According to r2SCAN+U, CrTaO₄ (chromium(III) tantalate) (P2/m) has a bulk modulus B of 151 GPa. Experiment gives CrTaO4 (alloy, P42/mnm) a bulk modulus of 181 GPa.
According to r2SCAN, Ba₄O₉Ta₂ (P-3c1) has a bulk modulus B of 84 GPa.
According to r2SCAN, AgHgNaSeSiTe₃ (P1) has a bulk modulus B of 24 GPa.
According to r2SCAN, InNbS₂ (P6₃/mmc) has a bulk modulus B of 56 GPa.
According to r2SCAN+rVV10, Ba3Cu2Zn2As4 (P-3m1) has a bulk modulus B of 60 GPa.
According to r2SCAN, Ca₆IrPt (P-31c) has a bulk modulus B of 27 GPa.
At the r2SCAN level, Au₂InTi (Fm-3m) shows a bulk modulus B of 133 GPa.
At the r2SCAN+rVV10 level, AsCuNa₂ (Cmcm) shows a bulk modulus B of 36 GPa.
At the r2SCAN level, ordered W₀.₈₇₅Mo₀.₁₂₅ (R-3m) shows a bulk modulus B of 314 GPa.
According to r2SCAN, SrAg3Al2 (Cmcm) has a bulk modulus B of 63 GPa.
According to r2SCAN, ordered ScGa₀.₅Al₁.₅ (Pmm2) has a bulk modulus B of 91 GPa.
At the r2SCAN level, AsCuEu (P6₃/mmc) shows a bulk modulus B of 70 GPa.